Computed values

Crystal & Space group & Case & Theory & Remark & Result & experimental value \\
\hline
La$_{3}$AuGa$_{3}$Ge$_{2}$ & P-62m, hexagonal & - & r2SCAN & - & density ρ 7.68 g/cm³ & - \\
LaCrO4Cl & #12 & - & r2SCAN & - & formation energy -2.57 eV per atom & - \\
KNaPu$_{2}$Br$_{8}$ & P2/m, monoclinic & - & HSE06 & - & computed direct gap E$_{g}$^dir 3.44 eV & - \\
Ca$_{2}$LaNbO$_{6}$ & R3, rhombohedral & - & r2SCAN & - & α$_{h}$ 5.19; hole-polaron binding energy E$_{b}$ 411 meV; mean polar LO phonon energy 73 meV & - \\
LiCdInF$_{6}$ & P4$_{2}$nm, tetragonal & - & r2SCAN & - & formation energy -2.77 eV per atom & - \\
LiAg$_{3}$Cd$_{2}$Ge$_{2}$S$_{4}$Se$_{4}$ & C2, monoclinic & - & HSE06 & - & volume per atom 24.4 Å³ per atom & - \\
WGe$_{2}$ & Pnma, orthorhombic & - & r2SCAN & - & orientation-averaged linear expansion coefficient α(300 K) 7.3 10⁻⁶/K; average linear CTE (300–1000 K) 7.7 10⁻⁶/K; mean linear CTE at 300 K (full QHA) 7.6 10⁻⁶/K; Grüneisen parameter γ at 300 K 1.61; thermal pressure slope α$_{V}$·K$_{T}$ at 300 K 4.0 MPa/K; relative volume increase due to zero-point motion 0.32 % of volume & - \\
scheelite SrWO4 & I41/a & -1.6% uniaxial strain along [110] & r2SCAN & - & static dielectric constant ε$_{0}$ 8.7 & unstrained SrWO4 (scheelite, I41/a): static permittivity 8.1 (ceramic, microwave frequency) \\
CsNaSnO$_{3}$ & Cmcm, orthorhombic & - & r2SCAN & - & computed direct gap E$_{g}$^dir 2.54 eV; computed band gap with SOC 2.49 eV & - \\
YCuZn & Cmcm, orthorhombic & - & r2SCAN & - & N(E) within ~0.2 eV of E$_{F}$ 0.573 states/eV per atom; free-carrier plasma energy averaged over all directions 4.641 eV; mean ρ$_{0}$ × λ over crystal directions 13.50 10⁻¹⁶ Ω m² & - \\
Au$_{5}$In & R32, rhombohedral & - & r2SCAN & - & bulk modulus B 138 GPa & - \\
amorphous Ta47Lu27Hf26 oxide & - & - & r²SCAN+rVV10 & a learned potential made the glass & average Hf Born effective charge Z* 5.06 e; average Lu Born effective charge Z* 3.92 e; average O Born effective charge Z* -2.42 e; average Ta Born effective charge Z* 5.73 e & - \\
PbC$_{2}$O$_{4}$ & C2/c, monoclinic & - & r²SCAN+rVV10 & - & formation energy -1.34 eV per atom & PbC2O4 (P-1): formation enthalpy -851.4 kJ/mol (298 K) \\
GdPt2Si & Pnma & - & r2SCAN & - & density of states at the Fermi level 0.36 per eV per atom & - \\
BaGd2NiO5 & Immm & - & r²SCAN+U & without LO-TO splitting & highest optical phonon frequency at Γ 738 1/cm & highest zone-centre phonon 739 cm⁻¹ (single crystal, 300 K, infrared reflectivity) \\
Sc$_{7}$Ti$_{2}$TaN$_{10}$ & P2/m, monoclinic & (10-3) facet & r2SCAN & - & specific surface energy 1.48 J m-2 & - \\
Nb$_{5}$Mo$_{4}$Ru & P4/mmm, tetragonal & - & r2SCAN & - & absorptive part of the interband relative permittivity at 3 eV 21; absorptive part of the interband relative permittivity at 5 eV 20 & - \\
Na$_{2}$ScCrS$_{4}$ & P2/m, monoclinic & - & r2SCAN & - & maximum sphere-projected spin moment 2.82 μ_B & - \\
CaZnGe & P6$_{3}$/mmc, hexagonal & - & HSE06 + SOC & - & intrinsic Seebeck coefficient along the a axis at 900 K 16 μV K⁻¹; S$_{c}$ (undoped, 300 K) -148 μV K⁻¹; S$_{c}$ (undoped, 600 K) -180 μV K⁻¹; S$_{c}$ (undoped, 900 K) -189 μV K⁻¹ & - \\
KAlC$_{2}$O$_{6}$ & R-3, rhombohedral & - & r²SCAN-L & doubtful & m$_{h}$* (harmonic average over directions) 4.263 m0 & - \\
CTe$_{2}$ & Pbcn, orthorhombic & under 0.5 GPa pressure & LDA & - & effective mass of electrons 0.45 m0 & - \\
Zr3O & R-3c & - & r2SCAN & - & lowest optical phonon frequency at Γ (imaginary shown as negative) 113.3 1/cm & - \\
ZnAl2TaS6 & P-1 & - & r²SCAN+rVV10 & - & formation energy -1.05 eV per atom & - \\
CsCuPaS$_{4}$ & P2$_{1}$/m, monoclinic & - & r²SCAN+rVV10 & - & principal component of the electric field gradient at the cesium site 6.15 ×10²¹ V/m²; cesium electric field gradient (EFG) asymmetry parameter 0.61; Cs NQCC (absolute value) 0.510 MHz; highest NQR transition frequency for Cs 0.105 MHz; principal component of the electric field gradient at the copper site -4.54 ×10²¹ V/m²; copper electric field gradient (EFG) asymmetry parameter 0.88 & - \\
Rh$_{2}$MoO$_{6}$ & P4$_{2}$/mnm, tetragonal & (001) facet, t$_{film}$ = 4.5 Å & LDA & doubtful: it includes the strain energy of another functional's geometry & specific surface energy 2.45 J m-2 & - \\
Ge$_{4}$STe$_{3}$ & C2/m, monoclinic & - & PET-OMat-S (machine-learned potential) & - & lowest optical phonon frequency at Γ (imaginary shown as negative) -109.5 1/cm & - \\
elpasolite Rb2NaYF6 & Fm-3m & electrons & r²SCAN + SOC & - & Seebeck coefficient S at T = 900 K and doping concentration 1e+18 cm⁻³ -550 μV K⁻¹; Seebeck coefficient S at T = 900 K and doping concentration 1e+19 cm⁻³ -353 μV K⁻¹; Seebeck coefficient S at T = 900 K and doping concentration 1e+20 cm⁻³ -168 μV K⁻¹ & - \\
BaSn$_{3}$O$_{4}$ & R-3m, rhombohedral & - & r2SCAN & - & bulk modulus B 19 GPa & - \\
zinc-blende SiGe & F-43m, cubic & pair made of the Ge vacancy and B substituting for Ge (VGe–BGe), long-range-ordered alloy & HSE06 & B_Ge–v_Ge(0) can rearrange into a lower defect; shallow levels aren't counted & highest stable charge state q$_{max}$ 0 e & - \\
Fe$_{3}$In$_{4}$ & C2/m, monoclinic & - & r2SCAN & - & N(E) within ~0.4 eV of E$_{F}$ 0.418 states/eV per atom; spin polarization near the Fermi level -22.31 %; maximum atom-resolved spin moment 2.894 μ_B & - \\
Sr$_{2}$HfO$_{4}$ & I4$_{1}$/acd, tetragonal & - & HSE06 & - & optical dielectric constant 3.60; index of refraction 1.90; optical anisotropy Δn 0.015; reflectance R (hν < E$_{g}$) 0.096; electronic contribution to the polarizability 11.7 Å³ per formula unit & - \\
CdI2-type VCl$_{2}$ & - & neutral Cl vacancy ($\mathrm{Vac_{Cl}}$), in the chlorine-rich limit & r²SCAN+U+rVV10 & - & change in total magnetization 1 μ_B & - \\